Within r²SCAN+D3, alpha-NbO2 (I41/a) is found to have a volume per atom of 11.7 Å3/atom. Experimentally, it has a volume of 11.72 Å³/atom (diffraction).

AgInGe$_2$O$_6$ (C2/c) was studied in r2SCAN, where its ΔE$_{hull}$ equals 90 meV per atom, its E$_{coh}$ per atom equals 4.50 eV per atom and its density equals 5.91 g/cm3.

spinel CuRh$_2$S$_4$ was studied in r2SCAN (remark: metallic, and in good metals electrons carry most of the heat), where its carrier thermal conductivity at 300 K according to the Wiedemann–Franz law equals 3.5 W/m·K, its Pugh ratio (K/G) equals 3.31, its speed of longitudinal sound waves equals 5.49 km s⁻¹, its transverse elastic wave velocity v$_t$ equals 2.54 km s⁻¹, its average sound velocity equals 2.87 km s⁻¹, its Debye characteristic temperature equals 333 K and its minimum lattice thermal conductivity equals 0.90 W/m·K.

Within r²SCAN+U, CoFeCrO$_4$ (Imma) is found to have a ΔE$_{hull}$ of 15 meV per atom and a density of 5.26 g/cm3.